| Crystal | Space group | System | observed | Theory | Remark | Result |
|---|---|---|---|---|---|---|
| C7H7NO3S | P-1, triclinic | - | - | SevenNet-0+D3(BJ) (machine-learned potential) | doubtful: it relaxed to a cell whose proportions differ from the given one's by over 8% | ΔEf -0.23 eV per atom |
| CaAu6Zn6 | Immm, orthorhombic | - | - | DFT (r2SCAN) | - | abs. cross section per particle volume (small sphere in water, 400–700 nm) 15 μm²/μm³; abs. cross section per particle volume (small sphere in water, 700–1350 nm) 2.3 μm²/μm³ |
| ordered Mg0.75Zn0.25S | P-43m, cubic | substitutional Li on the Mg site, defect formation energy minimized over growth conditions | - | r2SCAN with HSE06 band edges | - | formation energy in the +1 charge state with the Fermi level at the valence band maximum 0.95 eV; formation energy in the 0 charge state with the Fermi level at the valence band maximum 1.12 eV; formation energy in the -1 charge state with the Fermi level at the valence band maximum 2.25 eV |
| C10H12O8 | P-1, triclinic | pressure: 6 GPa | - | rVV10 | - | min. optical phonon freq. at Γ (imag. as negative) 83.04 cm⁻¹ |
| ZrCoGe | Pnma, orthorhombic | (001) in-plane biaxial strain of +0.5% | - | DFT-PBEsol | - | mean density of states in a window of roughly ±0.4 eV centred on EF 0.724 states/eV per atom; strain energy 0.633 meV per atom; mean biaxial stress (tension positive) 1.284 GPa |
| hexagonal Mn3Sn | P63/mmc, hexagonal | 3d core orbital of tin, reference: white tin, in space group 141 | - | DFT (r2SCAN) | - | BE relative to EF 484.90 eV; ΔBE 0.00 eV; ΔBE (initial-state contribution) -0.16 eV; screening contribution to ΔEB 0.17 eV |
| SnS | P-1 | at 300 K | - | r2SCAN+rVV10 | - | heat-carrier mean free path (median) 9.6 nm; thermal-conductivity-weighted median phonon group velocity 1.7 km s⁻¹; median heat-carrier lifetime 5.7 ps |
| TaCo3Ga2 | P-3m1, trigonal | (11-20) facet | - | DFT (r2SCAN) | - | surface energy σ 2.18 J m⁻² |
| TiV3O8 | P1, triclinic | - | - | r2SCAN+U | - | slope of Eg versus pressure -30.0 meV/GPa; calculated volumetric deformation potential of the energy gap 5.03 eV; calculated slope of the minimum direct gap vs. ln(V/V0) 3.60 eV; slope of ln(magnetic moment) vs. ln(volume) 0.35; modulus of hydrostatic compression 167 GPa |
| Ba2Ga3Al6 | P-62m | - | - | DFT (r2SCAN) | - | R(450 nm) 64 %; R(550 nm) 60 %; R(633 nm) 62 %; R(650 nm) 61 % |
| amorphous Si0.69Ba0.31O0.676N0.676 | - | - | - | r2SCAN+rVV10 | a learned potential made the glass | specific heat capacity in the harmonic approximation at 100 K 0.189 J g⁻¹ K⁻¹; specific heat capacity in the harmonic approximation at 150 K 0.276 J g⁻¹ K⁻¹; specific heat capacity in the harmonic approximation at 200 K 0.349 J g⁻¹ K⁻¹; specific heat capacity in the harmonic approximation at 250 K 0.410 J g⁻¹ K⁻¹; specific heat capacity in the harmonic approximation at 300 K 0.460 J g⁻¹ K⁻¹; specific heat capacity in the harmonic approximation at 400 K 0.535 J g⁻¹ K⁻¹ |
| SrCa3Mg | Pm-3m, cubic | - | - | DFT (r2SCAN) | - | average Bader volume of Sr 31.3 Å3; average Bader volume of Ca 31.1 Å3; average Bader volume of Mg 80.9 Å3 |
| Y2Ti4Ga3N3 | C2/c, monoclinic | - | - | DFT (r2SCAN) | - | ρλ figure of merit along the worst transport axis 46.5 ×10⁻¹⁶ Ω m² |
| Hf3Si2(111) on an AgLaOS(103) substrate | - | - | - | r2SCAN+rVV10 | - | shortest film–substrate distance 2.03 Å; interface dipole barrier 0.12 eV |
| As2S3 | P-1, triclinic | (001) in-plane biaxial strain of -1% | As2S3 (P-1): a = 5.758, b = 8.717, c = 10.268 Å (single crystal, single-crystal X-ray diffraction, on the paper's own axes); unstrained As2S3 (orpiment, P21/c): density 3.49 g/cm³ (specific gravity) | HSE06+D3 | - | lattice constant a 5.741 Å; unit-cell parameter b 8.768 Å; c lattice constant 10.71 Å; density 3.233 g/cm^3; mean nearest-neighbor separation 2.249 Å; shortest As–neighbor distance in the first coordination shell 2.242 Å |
| Ba2MgZn2 | C2/c, monoclinic | - | - | DFT (r2SCAN) | - | C11 31.5 GPa; C12 16.6 GPa; C13 16.2 GPa; C22 36.8 GPa; C23 19.0 GPa; C33 35.7 GPa |
| Nb5Se4 | I4/m, tetragonal | substitutional Zr on the Nb site (12-fold site), 1 of 15 replaced | - | GFN1-xTB (tight binding) | - | mean density of states in a window of roughly ±0.4 eV centred on EF 1.471 states/eV per atom |
| CaLa2O4 | Fd-3m | - | - | r2SCAN shifted to the HSE06 gap | - | static refractive index n(0) 1.87; electronic contribution to the dielectric constant 3.51; n(589 nm) 1.91; Abbe number (νd) 36; direct absorption onset at α = 1 μm⁻¹ 5.47 eV; calculated absorption onset relative to the band gap 0.20 eV |
| ordered Ge0.3125Si0.6875 | P1, triclinic | substitutional C on the Ge site, 1a site, fractional coordinates 0, 0, 0, growth limit where the defect forms most readily | - | r2SCAN with HSE06 band edges | - | formation energy in the 0 charge state with the Fermi level at the valence band maximum 2.29 eV |
| Cs6SI2Cl2 | C2/m, monoclinic | - | - | r2SCAN+rVV10 | - | Cs 5p electron count per atom (filled states) 6.0; mean energy of the filled cesium 5p states measured from the valence band edge -8.46 eV; S 3p electron count per atom (filled states) 5.5; mean energy of the filled sulfur 3p states measured from the valence band edge -0.02 eV; I 5p electron count per atom (filled states) 5.8; mean energy of the filled iodine 5p states measured from the valence band edge -2.05 eV |
| Mg(ClO3)2·2H2O | P21/c, monoclinic | - | - | r2SCAN+rVV10 shifted to the HSE06 gap | - | direct absorption onset at α = 1 μm⁻¹ 7.43 eV; calculated absorption onset relative to the band gap 0.16 eV; direct absorption onset at α = 10 μm⁻¹ 7.57 eV; direct-transition absorption coefficient α(589 nm) 0.00 per μm; theoretical maximum power conversion efficiency of a 0.5 μm thick solar cell from direct absorption 0.0 % |
| TbCoO3 | Pnma | - | - | r2SCAN+U | - | √⟨u²⟩ per Cartesian component for Tb at 0 K 0.030 Å; √⟨u²⟩ per Cartesian component for Co at 0 K 0.032 Å; √⟨u²⟩ per Cartesian component for O at 0 K 0.051 Å |
| Pd8Ga2Si | C2/m, monoclinic | - | - | DFT (r2SCAN) | - | real relative permittivity (n² − k²) at 633 nm -5.1; imaginary part of the relative permittivity at 633 nm 20 |
| Na2TaNbTe4 | P-6m2, hexagonal | - | - | r2SCAN+rVV10 shifted to the HSE06 gap | - | calculated absorption onset relative to the band gap 0.35 eV; direct absorption onset at α = 10 μm⁻¹ 1.43 eV; direct-transition absorption coefficient α(589 nm) 29 per μm; theoretical maximum power conversion efficiency of a 0.5 μm thick solar cell from direct absorption 18.9 % |
| ordered Hf0.5Zr0.5O2 | Pc, monoclinic | pair made of substitutional C on the O site and substitutional Ga on the Hf site, ordered arrangement of the alloy atoms | - | hybrid DFT (HSE06) | the host may rearrange around C_O–Ga_Hf(+5); C_O–Ga_Hf(+5) may not be converged | net magnetic moment of the defect with charge +5 0 Bohr magnetons |
| CsNa2Y2(BO3)(PO4)2 | Cmcm, orthorhombic | - | - | DFT (r2SCAN) | - | electronic band gap at the r2SCAN level without SOC 5.69 eV |
| K3Ca2IrO6 | C2/m, monoclinic | - | - | DFT (r2SCAN) | - | magnitude of the spin contribution to the iridium magnetic moment in the presence of SOC 0.78 Bohr magnetons |
| Ba2RhPtGa | P4/nmm | - | - | DFT (r2SCAN) | - | Ba 5d contribution to N(EF) in states per eV per Ba atom 0.46; Rh 4d contribution to N(EF) in states per eV per Rh atom 0.46; Pt 5d contribution to N(EF) in states per eV per Pt atom 0.051; Ga 4s contribution to N(EF) in states per eV per Ga atom 0.054; Ga 4p contribution to N(EF) in states per eV per Ga atom 0.48 |
| Sr3AlWN5 | P21, monoclinic | - | - | DFT (r2SCAN) | - | calculated minimum direct band gap 2.70 eV |
| ScMnSi | P-62m, hexagonal | - | - | DFT-PBEsol | - | intrinsic resistivity at 300 K 140.0 μΩ-cm |
| Zn3InAlO6 | R3m, rhombohedral | - | - | DFT (r2SCAN) | - | r.m.s. amplitude of thermal vibration of O along the c-axis at T = 298 K 0.073 Å; root-mean-square displacement of oxygen perpendicular to the c axis at 298 K 0.076 Å |
| ScZrZn | I4mm | - | - | DFT (r2SCAN) | - | real relative permittivity (n² − k²) at 633 nm 0.78; imaginary part of the relative permittivity at 633 nm 23 |